| crystal | symmetry | system | theory | remark | result | expt. |
|---|---|---|---|---|---|---|
| EuC2 | I4/mmm, No. 139 | biaxially strained by +3% in the (001) plane | DFT-PBEsol | without LO-TO splitting | ω_max(Γ) 1748 cm⁻¹ | unstrained EuC2 (C2/c): highest zone-centre phonon = 1837 cm⁻¹ (powder, Raman) |
| C2H3CuN4 | P2_1/c, No. 14 | - | r²SCAN+rVV10 | - | C11 27.5 GPa; C12 21.2 GPa; C13 15.8 GPa; C22 103 GPa; C23 60.6 GPa; C33 107 GPa | - |
| TiNbGeC | P6_3mc, No. 186 | - | DFT-r2SCAN | - | volume 13.8 A^3/atom | - |
| Ag2MnP2S6 | C2/c, No. 15 | - | r²SCAN+rVV10 | - | root-mean-square displacement of Ag along one axis at 298 K 0.212 Å; root-mean-square displacement of Mn along one axis at 298 K 0.120 Å; root-mean-square displacement of P along one axis at 298 K 0.097 Å; root-mean-square displacement of S along one axis at 298 K 0.112 Å | - |
| ZrFe4SiGe | Cmmm, No. 65 | - | DFT-PBEsol | - | net magnetic moment μ 0.48 μ_B/atom | - |
| NiRhAs | P4/nmm, No. 129 | - | rev-vdW-DF2 | - | crystal density 9.91 g/cm³; formation energy with respect to competing phases -46 meV atom⁻¹; density of states at the Fermi level 0.15 per eV per atom | density = 10.09 g/cm³ (zaccariniite) |
| Ra3InS4Cl | I4/mcm, No. 140 | - | r²SCAN+rVV10 | - | formation energy per atom -2.08 eV/atom | - |
| C26H39Cl2N2O4Sc | C2, No. 5 | - | r²SCAN+rVV10 | - | C46 -0.7 GPa | - |